[r²SCAN] Hf2GeC (P63/mmc), (0001) surface: surface energy σ = 2.48 J/m²
[r²SCAN] La2ZnSi (P21/m): elastic stiffness constant C44 = 45.2 GPa, elastic stiffness constant C55 = 24.3 GPa, elastic stiffness constant C66 = 22.6 GPa, elastic stiffness constant C15 = 3.5 GPa, elastic stiffness constant C25 = 0.9 GPa, elastic stiffness constant C35 = 2.0 GPa
[HSE] IrTaZr2 (Cmmm): V/N = 18.9 A^3/atom
[r2SCAN+rVV10] C7H8N2O4S (P-1): V/N = 9.5 A^3/atom [measured: volume 10.25 Å³/atom (299 K, diffraction)]
[r²SCAN] NiIrTe6 (R-3): Ni 3d partial density of states at the Fermi level per eV per Ni atom = 0.67, Ir 5d partial density of states at the Fermi level per eV per Ir atom = 0.52, Te 5s partial density of states at the Fermi level per eV per Te atom = 0.033, Te 5p partial density of states at the Fermi level per eV per Te atom = 0.49
[r2SCAN+rVV10] anti-PbCl2-type cesium sulfide, calculated at 300 K: phonon thermal conductivity = 0.52 W/m·K, lattice thermal conductivity without isotope scattering = 0.52 W/m·K, κ_lat (grain size 100 nm) = 0.46 W/m·K, lattice thermal diffusivity α_L = 0.50 mm²/s, isochoric volumetric heat capacity = 1.04 MJ/(m³ K), heat-capacity-weighted anharmonic linewidth-to-frequency ratio in percent = 5.5
[r²SCAN] Ru5MnTi4 (P4/mmm): shear elastic modulus = 111 GPa, modulus of elasticity in tension = 284 GPa, Poisson's ratio (μ) = 0.28, ρ = 8.72 g cm⁻³, inverse volume compressibility = 216 GPa, universal anisotropy index A^U = 0.19
[r²SCAN] Ti8Mo2Ir (C2/m): elastic stiffness constant C44 = 53.6 GPa, elastic stiffness constant C55 = 59.2 GPa, elastic stiffness constant C66 = 64.2 GPa, elastic stiffness constant C15 = -1.7 GPa, elastic stiffness constant C25 = 9.4 GPa, elastic stiffness constant C35 = 10.3 GPa
[SevenNet-0 (machine-learned potential)] lithium thioindate (P-3m1): lowest optical-branch frequency at the BZ center (negative for an imaginary mode) = 71.71 cm-1
[r2SCAN + spin-orbit coupling] digallium pentatelluride (Cmc21) (remark: The undoped crystal's own electrons and holes change the coefficient by 10 μV/K or more up to 10¹⁹ per cm³ at 900 K, and the second set's often at heavier doping and lower temperature too. Those values hang on the gap, and on giving electrons and holes the same relaxation time. r2SCAN usually makes a gap too narrow): S_undoped(600 K) = -174 μV/K, S_undoped(900 K) = -119 μV/K
[r2SCAN+rVV10 shifted to the HSE06 gap] Sr3BrCl5 (C2/m): refractive index n (λ → ∞) = 1.63, high-frequency relative permittivity = 2.64, n(589 nm) = 1.65, long-wavelength birefringence = 0.031, Δn(589 nm) = 0.033, Abbe number = 45
[r2SCAN+U] Mg5NiPt2O8 (P4/mmm): ρ = 6.60 g cm⁻³, E_hull (compound itself excluded from the hull) = 346 meV per atom, Fermi-level density of states = 0.24 per eV per atom
[HSE06 with r2SCAN's spin-orbit shift] GeS/WSi2N4 heterobilayer: theoretical E_g(WSi2N4) = 2.730 eV, theoretical E_g(GeS) = 2.380 eV
[r²SCAN] ZnCa3ON2 (P4/mmm), calculated at 600 K: 3rd-order/2nd-order force ratio in percent for thermal displacements with classical statistics = 25, Γ_4ph as a percentage of Γ_total for heat-carrying phonons = 15, percent of lattice heat conduction due to interband phonon tunneling = 8
[r²SCAN] LaPdPt2Si2 (P-3m1) (remark: metallic, and in good metals electrons carry most of the heat): κ_el at room temperature from the Wiedemann–Franz relation = 37 W/m·K, ratio of bulk modulus to shear modulus = 2.89, compressional wave velocity = 4.52 km/s, v_t = 2.20 km/s, average speed of sound = 2.47 km/s, θ_D = 280 K, minimal lattice thermal conductivity (k_min) = 0.72 W/m·K
[r²SCAN] germanium ditelluride (I-42d) (remark: signs depend on the cell's orientation): second-harmonic generation coefficient d14 = 278 pm/V
[HSE] silicon-I, F interstitial: total magnetic moment in charge state +1 = 0 μ_B, total magnetic moment in charge state -1 = 0 μ_B
[r2SCAN+U] CeLiNa2Br6 (P21/c): ΔE_hull = 34 meV per atom, ρ = 3.82 g cm⁻³
[r²SCAN] RuPdAg2F8 (P-1): ΔE_hull = 36 meV per atom, cohesive energy E_c = 3.50 eV atom⁻¹, ρ = 5.48 g cm⁻³
[r2SCAN + spin-orbit coupling] ZnCaBaTe3 (Cmcm): intrinsic thermopower at 900 K with a scattering rate proportional to the density of states = -555 μV/K
[GGA-PBEsol] yttrium pentaphosphide (P21/m), [010] axis strained uniaxially by -0.8%: energy difference ΔE with respect to the unstrained lattice = 0.590 meV per atom, longitudinal stress in uniaxial tension (+) or compression (−) = -1.206 GPa
[r2SCAN+rVV10] Y2AtCl2 (C2/m): Bader partial charge averaged over Y sites = 1.16 e, Bader partial charge averaged over At sites = -0.65 e, Bader partial charge averaged over Cl sites = -0.83 e
[LDA] CdHg3STe3 (Pmm2), Ga substituting for Cd, 1 in 4 (remark: doubtful: it includes the strain energy of another functional's geometry): energy of substitution = 0.51 eV
[r2SCAN+rVV10] rhombohedral Bi4Se3(0001) on a tetragonal SnO2(101) substrate (remark: this method failed a lab check: work of separation): ideal work of separation = 0.655 J/m²
[PBE+U] NaV2O5 (Pmmn): V/N = 13.1 A^3/atom [measured: volume 12.12 Å³/atom (diffraction)]
[r²SCAN] Nb5Si3B (P63/mcm), (0001) surface, half a plane of Nb2B termination above Nb3Si3: average surface stress (f_xx + f_yy)/2 (positive in tension) = 1.1 N/m
[r2SCAN+rVV10] Y2SrSe4 (Cmcm), calculated at 600 K: 3rd-order/2nd-order force ratio in percent for thermal displacements with classical statistics = 27, Γ_4ph as a percentage of Γ_total for heat-carrying phonons = 25, percent of lattice heat conduction due to interband phonon tunneling = 26
[r2SCAN+rVV10] MoAgCsS4 (P2): net magnetization = 0.00 μ_B/atom
[r²SCAN] Co4LaCaGe4 (P4/mmm): highest magnetic moment on any atom = 1.02 μ_B, saturation magnetic polarisation J_s = 0.00 T, magnitude of the spin polarization at the Fermi level = 0.00 %, energy gain of the FM state over the most stable alternative spin configuration = -33 meV per magnetic atom
[r²SCAN] CuTiGe (Pnma): elastic stiffness constant C11 = 225 GPa, elastic stiffness constant C12 = 127 GPa, elastic stiffness constant C13 = 74.3 GPa, elastic stiffness constant C22 = 207 GPa, elastic stiffness constant C23 = 127 GPa, elastic stiffness constant C33 = 250 GPa
[HSE] Yb2CuGe4O12 (P-1): theoretical minimum direct band gap = 4.59 eV
[r²SCAN] Mn2Fe5Al (P4/mmm): V/N = 12.2 A^3/atom